DFT results

HSE run on cadmium monoxide, (10-10)-oriented film, film thickness ~13 Å finished: calculated direct band gap = 1.286 eV
HISS run on CaPb2Te3(10-10) surface [P-3m1, No. 164], 11.8 Å thick film finished: calculated direct band gap = 1.536 eV
GW (G0W0 from HSE06) run on Sc2Si4O11 [P-1, No. 2], at a pressure of 1.5 GPa finished: calculated direct band gap = 7.703 eV
HSE run on CaIn2CdCl6 [R3, No. 146] finished: calculated direct band gap = 4.497 eV
r²SCAN run on SrAu2GeO4 [I222, No. 23], -1% [010] uniaxial strain finished: calculated direct band gap = 1.375 eV
HSE run on ZnAl2HfN4 [I-42m, No. 121] finished: calculated direct band gap = 4.496 eV
HSE run on MgVPO6 [Cm, No. 8] finished: calculated direct band gap = 3.983 eV, direction-averaged hole mass m_h (harmonic mean) = 5.404 mₑ
rev-vdW-DF2 run on AsS2 [C2, No. 5] (remark: doubtful: it relaxed to a cell whose proportions differ from the given one's by over 8%) finished: calculated direct band gap = 1.559 eV
r²SCAN+D4 run on C2H8ClN5O [P-1, No. 2], -4.5% [001] uniaxial strain finished: calculated direct band gap = 4.896 eV
HSE run on ordered Hg0.75Mg0.25Te [R3m, No. 160] finished: calculated direct band gap = 0.401 eV
HSE run on Zn2AsBr [P-4m2, No. 115], lattice fixed to that of Zn2PBr finished: calculated direct band gap = 2.155 eV
HSE run on Rb2PbSe2O8 [R-3m, No. 166] finished: calculated direct band gap = 5.676 eV, G_H = 16.53 GPa, Young's modulus E in the Hill approximation = 43.02 GPa, elastic modulus C11 = 60.26 GPa, elastic modulus C12 = 31.09 GPa, elastic modulus C13 = 20.27 GPa
HISS+SOC run on ordered MgHf0.5Zr0.5N2 [P2/m, No. 10] finished: calculated direct band gap = 2.654 eV, direction-averaged hole mass m_h (harmonic mean) = 0.501 mₑ, G_H = 145.9 GPa, Young's modulus E in the Hill approximation = 353.7 GPa, isotropic Poisson ratio (VRH) = 0.212, longitudinal wave velocity of the polycrystalline aggregate = 7.588 km/s
rSCAN run on HfSSe [P63mc, No. 186] finished: calculated direct band gap = 1.882 eV
HSE run on CaHfN2 [I-42d] finished: calculated direct band gap = 3.741 eV, direction-averaged hole mass m_h (harmonic mean) = 1.258 mₑ
HSE run on ordered Cd0.6Zn0.4Se0.2Te0.8(100) surface [I-4m2, No. 119], 4.4 Å thick film finished: calculated direct band gap = 2.437 eV
TASK run on Zn2ZrO4 [Imma] finished: calculated direct band gap = 4.007 eV
HISS run on diyttrium triselenide(001) surface [Fddd, No. 70], 18.1 Å thick film finished: calculated direct band gap = 2.814 eV
evGW0@r²SCAN run on Cd5HgSTe5 [Pmm2, No. 25] finished: calculated direct band gap = 1.176 eV, median optical excitation energy = 4.956 eV
HSE run on copper sesquioxide [Fdd2, No. 43] finished: calculated direct band gap = 1.676 eV
HSE06+D3(BJ) run on C6H5BrN2 [P-1, No. 2] (remark: doubtful: the cell isn't fully relaxed) finished: calculated direct band gap = 3.034 eV, direction-averaged hole mass m_h (harmonic mean) = 4.198 mₑ
LDA run on ordered Ga0.25Al0.75N [P-43m, No. 215], (001)-plane biaxial strain: +1.5%, cell clamped out of plane finished: calculated direct band gap = 3.272 eV; vs lab value: Ga0.25Al0.75N (alloy, wurtzite, P63mc): band gap 5.25 eV (film, 300 K, deep-UV photoluminescence)
r²SCAN+D3(BJ) run on β-cristobalite silicon(IV) oxide [I-42d, No. 122], (110) biaxial strain, ε = +3% finished: calculated direct band gap = 6.402 eV; vs lab value: unstrained SiO2 (P42/mnm): optical gap 8.75 eV (single crystal, 290 K, optical absorption threshold)
PBEsol+D3(BJ) run on C4H4FN3O [P21/c], at 6 GPa finished: calculated direct band gap = 3.087 eV
HSE run on InGa5Sb6 [Pmm2, No. 25] finished: calculated direct band gap = 0.589 eV
HISS run on ordered MgS0.8Te0.2 [I-4m2, No. 119] finished: calculated direct band gap = 3.227 eV
HSE run on gallium orthoniobate(010) surface [Pnc2, No. 30], 4.7 Å thick film finished: calculated direct band gap = 5.187 eV
HSE run on MgBe5S2Te4 [P3m1, No. 156], -3% [0001] uniaxial strain finished: calculated direct band gap = 1.997 eV, E(ε) − E(0) = 8.190 meV per atom, stress along the uniaxial loading direction (positive for tension) = -4.134 GPa
HSE run on lutetium orthoaluminate [R3m, No. 160] finished: calculated direct band gap = 6.264 eV, direction-averaged hole mass m_h (harmonic mean) = 0.831 mₑ, median optical excitation energy = 11.61 eV
HSEsol run on zircon-type ZrSiO4, (110) biaxial strain, ε = +1% finished: calculated direct band gap = 6.697 eV
HISS run on Li4AuI2Cl [P2/m, No. 10] finished: calculated direct band gap = 2.514 eV
HSE run on K2SrPbSi2O7 [P3], on the lattice of K2SrPbGe2O7 finished: calculated direct band gap = 4.821 eV, median optical excitation energy = 10.72 eV